First-principles data

monoclinic Hg3SeTe2 [C2] / LC-ωPBE / mean atomic volume 30.3 A^3/atom
monoclinic Nd2(SO4)3 [C2/c] / DFT (r2SCAN) / mean atomic volume 14.1 A^3/atom [expt.: volume 13.85 Å³/atom (diffraction)]
monoclinic SrMg4O5 [C2/m], biaxially strained by +1.5% in the (001) plane / DFT (PBEsol) / mean atomic volume 11.2 A^3/atom
wurtzite AlSb / r2SCAN+rVV10 / mean atomic volume 29.2 A^3/atom [expt.: AlSb (F-43m): volume 28.86 Å³/atom (diffraction)]
rhombohedral CS14 [R-3m], pressurized to 1 GPa / HSE06+D3 / mean atomic volume 24.9 A^3/atom [expt.: CS14 (R-3m) at ambient pressure: volume 25.30 Å³/atom (diffraction)]
rhombohedral Ba4Nb2WO12 [R3m] / DFT (r2SCAN) / mean atomic volume 14.3 A^3/atom
tetragonal Na2RuO2Cl4 [I4/mmm] / r2SCAN+D3(BJ) / mean atomic volume 19.3 A^3/atom
HgPo [Fm-3m] / HSE06+D3 / mean atomic volume 28.4 A^3/atom [expt.: volume 30.52 Å³/atom (diffraction)]
monoclinic NaIn5I6 [C2/m] / r2SCAN+rVV10 / mean atomic volume 39.5 A^3/atom
rhombohedral In2Ga3P4As [R3m] / DFT (PBEsol) / mean atomic volume 22.7 A^3/atom
cubic Al8AsN7 [F-43m] / PET-OMat-S (machine-learned potential) / mean atomic volume 12.0 A^3/atom
cubic Au3TaTe4 [P-43m] / r2SCAN+rVV10 / mean atomic volume 30.0 A^3/atom
orthorhombic La3Cu2Au3 [Cmcm] / DFT (r2SCAN) / mean atomic volume 23.7 A^3/atom
cubic ThP [Fm-3m] / DFT (r2SCAN) / mean atomic volume 25.3 A^3/atom [expt.: volume 24.62 Å³/atom (diffraction)]
MgMoF6 [P-31c] / r2SCAN+U / mean atomic volume 12.7 A^3/atom
27H-SiC [P3m1], biaxially strained by +0.5% in the (0001) plane / DFT (r2SCAN) / mean atomic volume 10.4 A^3/atom [expt.: unstrained SiC (R3m): volume 10.33 Å³/atom (diffraction)]
GdNiGa3 [I4mm] / DFT (r2SCAN) / mean atomic volume 17.5 A^3/atom
tetragonal AuCu3 [I4/mmm] / DFT (r2SCAN) / mean atomic volume 13.0 A^3/atom [expt.: AuCu3 (Pm-3m): volume 13.08 Å³/atom (diffraction)]
tetragonal HfSH2 [I4mm] / DFT (r2SCAN) / mean atomic volume 11.6 A^3/atom
tetragonal PbLa2Te4 [I-42d] / DFT (r2SCAN) / mean atomic volume 33.4 A^3/atom
rhombohedral NaAcSe2 [R-3m] / r2SCAN+rVV10 / mean atomic volume 30.0 A^3/atom
trigonal NbSn2SSe5 [P3m1] / rev-vdW-DF2 / mean atomic volume 24.1 A^3/atom
TaCrC [P3m1], +0.75% biaxial strain in the (11-20) plane / PET-OMat-S (machine-learned potential) / mean atomic volume 12.1 A^3/atom
Ta3Ti2W3 [Immm] / DFT (PBEsol) / mean atomic volume 16.5 A^3/atom
cubic Ba2PtFeZn6 [Fm-3m] / DFT (PBEsol) / mean atomic volume 21.8 A^3/atom
monoclinic PbCdSn2Te4 [P2/m], uniaxially strained by -2.4% along [001] / hybrid DFT (HSE06) / mean atomic volume 31.4 A^3/atom
triclinic RbPdH2F8 [P-1] / DFT (r2SCAN) / mean atomic volume 14.5 A^3/atom
triclinic C18H24CuN2O16S2 [P-1] / r2SCAN+rVV10 / mean atomic volume 9.1 A^3/atom
orthorhombic Hf7B4C4 [Immm] / DFT (r2SCAN) / mean atomic volume 12.2 A^3/atom
cubic HgF2 / HSE06+D3 / mean atomic volume 14.1 A^3/atom [expt.: volume 14.17 Å³/atom (diffraction)]
monoclinic Ag2Ga2TeSe3 [C2] / DFT (PBEsol) / mean atomic volume 25.6 A^3/atom
cubic Ti6IrBi [Pm-3], pressurized to 3 GPa / vdW-DF-C09 / mean atomic volume 16.2 A^3/atom